Calculated properties

r2SCAN+U run on CaCoSi4O10 (Ccce) finished: isochoric heat capacity (50 K) = 42 J/(mol K), isochoric heat capacity (100 K) = 104 J/(mol K), isochoric heat capacity (200 K) = 200 J/(mol K), isochoric heat capacity (298 K) = 259 J/(mol K), isochoric heat capacity (600 K) = 344 J/(mol K), isochoric heat capacity (1000 K) = 376 J/(mol K)
r2SCAN meta-GGA run on tetragonal Ba2F2S2Zn (P-4m2, tetragonal) finished: isochoric heat capacity (50 K) = 47.6 J/(mol K), isochoric heat capacity (100 K) = 105.7 J/(mol K), isochoric heat capacity (200 K) = 150.5 J/(mol K), isochoric heat capacity (298 K) = 163.1 J/(mol K), isochoric heat capacity (600 K) = 171.5 J/(mol K), isochoric heat capacity (1000 K) = 173.6 J/(mol K)
r2SCAN meta-GGA run on monoclinic Ba2O7Si2Zn (C2/c, monoclinic) finished: isochoric heat capacity (50 K) = 48 J/(mol K), isochoric heat capacity (100 K) = 107 J/(mol K), isochoric heat capacity (200 K) = 175 J/(mol K), isochoric heat capacity (298 K) = 216 J/(mol K), isochoric heat capacity (600 K) = 269 J/(mol K), isochoric heat capacity (1000 K) = 287 J/(mol K)
r2SCAN meta-GGA run on trigonal MnS2Zn (P3m1, trigonal) finished: isochoric heat capacity (50 K) = 24.8 J/(mol K), isochoric heat capacity (100 K) = 52.4 J/(mol K), isochoric heat capacity (200 K) = 81.2 J/(mol K), isochoric heat capacity (298 K) = 90.4 J/(mol K), isochoric heat capacity (600 K) = 97.2 J/(mol K), isochoric heat capacity (1000 K) = 98.8 J/(mol K)
r2SCAN+U run on rhombohedral Ni3O6Te (R3, rhombohedral) finished: isochoric heat capacity (50 K) = 17 J/(mol K), isochoric heat capacity (100 K) = 65 J/(mol K), isochoric heat capacity (200 K) = 144 J/(mol K), isochoric heat capacity (298 K) = 187 J/(mol K), isochoric heat capacity (600 K) = 230 J/(mol K), isochoric heat capacity (1000 K) = 242 J/(mol K)
r2SCAN+rVV10 run on tetragonal AlInSb2 (P-4m2, tetragonal) finished: isochoric heat capacity (50 K) = 37.6 J/(mol K), isochoric heat capacity (100 K) = 65.6 J/(mol K), isochoric heat capacity (200 K) = 87.6 J/(mol K), isochoric heat capacity (298 K) = 93.6 J/(mol K), isochoric heat capacity (600 K) = 98.0 J/(mol K), isochoric heat capacity (1000 K) = 99.2 J/(mol K)
r2SCAN meta-GGA run on tetragonal AlGaLi2Se4 (I-4, tetragonal) finished: isochoric heat capacity (50 K) = 53.6 J/(mol K), isochoric heat capacity (100 K) = 104.8 J/(mol K), isochoric heat capacity (200 K) = 160.0 J/(mol K), isochoric heat capacity (298 K) = 179.2 J/(mol K), isochoric heat capacity (600 K) = 194.4 J/(mol K), isochoric heat capacity (1000 K) = 197.6 J/(mol K)
r2SCAN+rVV10 run on monoclinic AgP2S6V (P2/c, monoclinic) finished: isochoric heat capacity (50 K) = 58 J/(mol K), isochoric heat capacity (100 K) = 119 J/(mol K), isochoric heat capacity (200 K) = 185 J/(mol K), isochoric heat capacity (298 K) = 213 J/(mol K), isochoric heat capacity (600 K) = 239 J/(mol K), isochoric heat capacity (1000 K) = 245 J/(mol K)
r2SCAN meta-GGA run on rhombohedral B2GeO6Sr (R-3, rhombohedral) finished: isochoric heat capacity (50 K) = 20 J/(mol K), isochoric heat capacity (100 K) = 57 J/(mol K), isochoric heat capacity (200 K) = 117 J/(mol K), isochoric heat capacity (298 K) = 154 J/(mol K), isochoric heat capacity (600 K) = 210 J/(mol K), isochoric heat capacity (1000 K) = 233 J/(mol K)
r2SCAN meta-GGA run on α-MgPd3 finished: isochoric heat capacity (50 K) = 30.8 J/(mol K), isochoric heat capacity (100 K) = 66.0 J/(mol K), isochoric heat capacity (200 K) = 88.8 J/(mol K), isochoric heat capacity (298 K) = 94.4 J/(mol K), isochoric heat capacity (600 K) = 98.4 J/(mol K), isochoric heat capacity (1000 K) = 99.2 J/(mol K)
r2SCAN meta-GGA run on rhombohedral B2MgO6Zr (R-3, rhombohedral) finished: isochoric heat capacity (50 K) = 13 J/(mol K), isochoric heat capacity (100 K) = 51 J/(mol K), isochoric heat capacity (200 K) = 116 J/(mol K), isochoric heat capacity (298 K) = 155 J/(mol K), isochoric heat capacity (600 K) = 211 J/(mol K), isochoric heat capacity (1000 K) = 233 J/(mol K)
r2SCAN meta-GGA run on orthorhombic AuS3SnY (Pnma, orthorhombic) finished: isochoric heat capacity (50 K) = 53.4 J/(mol K), isochoric heat capacity (100 K) = 94.2 J/(mol K), isochoric heat capacity (200 K) = 129.0 J/(mol K), isochoric heat capacity (298 K) = 139.2 J/(mol K), isochoric heat capacity (600 K) = 147.0 J/(mol K), isochoric heat capacity (1000 K) = 148.8 J/(mol K)
r2SCAN+U run on cubic Al4CoO8Zn (F-43m, cubic) finished: isochoric heat capacity (50 K) = 13 J/(mol K), isochoric heat capacity (100 K) = 59 J/(mol K), isochoric heat capacity (200 K) = 165 J/(mol K), isochoric heat capacity (298 K) = 235 J/(mol K), isochoric heat capacity (600 K) = 314 J/(mol K), isochoric heat capacity (1000 K) = 336 J/(mol K)
r2SCAN+U run on triclinic Co2GeO3 (P-1, triclinic) finished: isochoric heat capacity (50 K) = 22.2 J/(mol K), isochoric heat capacity (100 K) = 56.4 J/(mol K), isochoric heat capacity (200 K) = 100.8 J/(mol K), isochoric heat capacity (298 K) = 121.8 J/(mol K), isochoric heat capacity (600 K) = 141.6 J/(mol K), isochoric heat capacity (1000 K) = 146.4 J/(mol K)
r2SCAN meta-GGA run on monoclinic O2Zr finished: isochoric heat capacity (50 K) = 5.1 J/(mol K), isochoric heat capacity (100 K) = 19.2 J/(mol K), isochoric heat capacity (200 K) = 43.5 J/(mol K), isochoric heat capacity (298 K) = 56.4 J/(mol K), isochoric heat capacity (600 K) = 69.0 J/(mol K), isochoric heat capacity (1000 K) = 72.6 J/(mol K); vs measured: heat capacity = 56.19 J/(mol K) (298.15 K, evaluated compilation)
r2SCAN+U run on monoclinic F4MnRb (P2_1/c, monoclinic) finished: isochoric heat capacity (50 K) = 37.2 J/(mol K), isochoric heat capacity (100 K) = 75.0 J/(mol K), isochoric heat capacity (200 K) = 112.8 J/(mol K), isochoric heat capacity (298 K) = 129.0 J/(mol K), isochoric heat capacity (600 K) = 143.4 J/(mol K), isochoric heat capacity (1000 K) = 147.6 J/(mol K)